Computed values

With r²SCAN shifted to the HSE06 gap, we obtain for Ca₂CeH₈ (space group Immm, orthorhombic) a theoretical offset of the absorption onset above the band gap of 0.14 eV, a direct-transition absorption onset at α = 10 × 10⁴ cm⁻¹ of 2.36 eV, an optical absorption coefficient for vertical transitions at a wavelength of 589 nm of 0.00 per μm and an ideal PCE at 0.5 μm absorber thickness (direct transitions only) of 17.2 %. Calculations on potassium nonahydridorhenate(VII) (space group No. 189) (at the r2SCAN geometry) with HISS yield a theoretical E$_g$ (direct) of 7.06 eV. Calculations on In$_{12}$Ga$_3$Sn (space group No. 47) with r2SCAN yield a spectral width of the indefinite-permittivity range of 0.00 eV and a mean imaginary dielectric constant ε₂ due to interband transitions at wavelengths of 800 to 2500 nm of 55. With r2SCAN, we obtain for MnRh12Pt3 (space group P4/mmm) a saturation magnetization of 0.063 T and a spin polarisation at the Fermi level of 10 %. In experiments on Tl4V2O7 (P-3m1), the volume is 18.17 Å³/atom (293 K, diffraction). With r2SCAN, we obtain for thallium pyrovanadate (space group No. 164) a cell volume per atom of 18.3 Å³/atom. With r²SCAN+rVV10, we obtain for a (011) slab of CuInTeS (space group No. 24) (terminated by half a layer of S, with Cu beneath) a displacement of surface sulfur atoms away from the middle of the slab of -0.02 Å. Calculations on Sr$_4$AsBiO (space group No. 107) with r2SCAN yield a lowest optical-branch frequency at the BZ center (negative for an imaginary mode) of 62.10 cm^-1, an average high-frequency dielectric constant of 7.353 and a directionally averaged long-wavelength refractive index of 2.712. Calculations on CoMn$_2$SiO$_4$ (space group No. 8) (T = 300 K) with r²SCAN+U yield a third- to second-order force ratio F$_3$/F$_2$ in percent at classical thermal displacements of 17, a percentage contribution of four-phonon processes to the scattering of heat-carrying phonons of 13 and a coherence contribution to lattice thermal conductivity in percent of 8. Calculations on Sr$_2$Mg$_3$Al (space group No. 166) with r2SCAN yield an EFG tensor eigenvalue V$_{zz}$ for Sr of -1.53 ×10²¹ V/m², an EFG asymmetry parameter η at the Sr site of 0.00, a magnitude of C$_Q$(Sr) of 11.3 MHz, a highest nuclear quadrupole resonance frequency of strontium of 1.88 MHz, an EFG tensor eigenvalue V$_{zz}$ for Mg of -0.21 ×10²¹ V/m² and an EFG asymmetry parameter η at the Mg site of 0.31. Calculations on YNiRuIrPdZn (space group No. 6) with r2SCAN yield a cell volume per atom of 16.5 Å³/atom. Calculations on lithium orthoborate (space group No. 14) with r2SCAN yield a compression modulus of 80 GPa. With r²SCAN+rVV10, we obtain for C$_{10}$H$_{10}$F$_2$S$_2$ (space group No. 2) a splitting of the top two valence bands of 0.11 eV.